First-principles data

[r²SCAN+U] fergusonite NbCeO4: volume = 13.7 Å³/atom [measured: volume 13.54 Å³/atom (100 K, diffraction)]